Calculated properties

[r2SCAN] Y2AgAu3Ga4 [P-4m2, no. 115]: V/N = 19.5 Å³/atom
[r2SCAN] SbGa3Se4Te2 [Cm, no. 8]: V/N = 29.9 Å³/atom
[r2SCAN+rVV10] KSnAs [P63mc]: V/N = 31.0 Å³/atom [expt.: volume 31.21 Å³/atom (diffraction)]
[r2SCAN] TiCdAl2As4 [I-4, no. 82]: V/N = 24.4 Å³/atom